1. orthorhombic Ba₃TeS₂ (Immm): r²SCAN+SOC valence split off energy 0.52 eV, valence spin splitting 0.00 meV, valence spin splitting coefficient α 0.00 eV Å, conduction spin splitting 0.00 meV, conduction spin splitting coefficient α 0.00 eV Å
2. monoclinic K₃Cu₃Nb₂S₈ (C2/c): r²SCAN+rVV10 elastic constant (C11) 37.1 GPa, elastic constant (C12) 11.3 GPa, elastic constant (C13) 7.8 GPa, elastic constant (C22) 91.2 GPa, elastic constant (C23) 11.5 GPa, elastic constant (C33) 30.3 GPa
3. hexagonal URu₃B₂ (P6/mmm): r2SCAN meta-GGA (remark: metallic, and in good metals electrons carry most of the heat) bulk over shear modulus 1.75, longitudinal sound speed 6.05 km/s, transverse sound speed 3.44 km/s, mean sound speed 3.83 km/s, Debye temperature 486 K, minimum lattice thermal conductivity 1.3 W/(m K) [measured: Debye temperature = 249 K (calorimetric, T^3 term of low-temperature specific heat)]
4. Mg5ZnS4Te2 (P3m1): GGA-PBEsol calculated smallest direct gap 0.697 eV
5. hexagonal Sc₆Sn₂P (P-62m): r2SCAN meta-GGA plasma frequency 2.15 eV, rms Fermi velocity 2.12 ×10⁵ m/s, resistivity times mean free path 25.3 ×10⁻¹⁶ Ω m², lowest plasma frequency 1.72 eV, highest plasma frequency 2.82 eV, resistivity times mean free path along best axis 15.8 ×10⁻¹⁶ Ω m²
6. byströmite (MgSb₂O₆), p-type carriers: HSE06+SOC Seebeck coefficient at 300 K (doping 1e+18 per cm³) 545 μV/K, Seebeck coefficient at 300 K (doping 1e+19 per cm³) 348 μV/K, Seebeck coefficient at 300 K (doping 1e+20 per cm³) 164 μV/K, Seebeck coefficient at 300 K (doping 1e+21 per cm³) 45 μV/K
7. SnSe₂/InSe bilayer: HSE06 with r²SCAN's spin-orbit shift calculated lower sheet's gap 2.39 eV, calculated upper sheet's gap 1.45 eV
8. BaSrZnSe3 (Pnma): r²SCAN+rVV10 distance to the next valence band 0.00 eV
9. orthorhombic SrCaZnSbAs (Cmc2₁): r²SCAN+SOC valence split off energy 0.47 eV, valence spin splitting 9 meV, valence spin splitting coefficient α 0.45 eV Å, conduction spin splitting 0.00 meV, conduction spin splitting coefficient α 0.07 eV Å
10. SrMoO4 (I41/amd): r2SCAN meta-GGA volume 16.8 Å³ per atom [measured: SrMoO4 (I41/a): volume = 14.59 Å³/atom (diffraction)]
11. InBr3 (C2/m), at 600 K: r²SCAN+rVV10 median free path (heat carriers) 8.9 nm, median speed (heat carriers) 1.4 km/s, median lifetime (heat carriers) 5.5 ps
12. hexagonal RbMnBr₃ (P6₃/mmc): r²SCAN+U+rVV10 (remark: elastically unstable) elastic constant (C11) 37.7 GPa, elastic constant (C12) 13.2 GPa, elastic constant (C13) 7.5 GPa, elastic constant (C33) 43.4 GPa, elastic constant (C44) -1.8 GPa